First-principles data

crystal, system, method, cell volume per atom [Å3/atom], observed
wurtzite MgTe, "(0001) biaxial strain, ε = +0.75%", HSE12s, 33.8, unstrained MgTe (P63mc): volume = 32.42 Å³/atom (diffraction)
monoclinic NbTe2, "(010) biaxial strain, ε = +1.5%", MACE-MPA-0 (machine-learned potential), 28.3, unstrained NbTe2 (C2/m): volume = 26.20 Å³/atom (diffraction)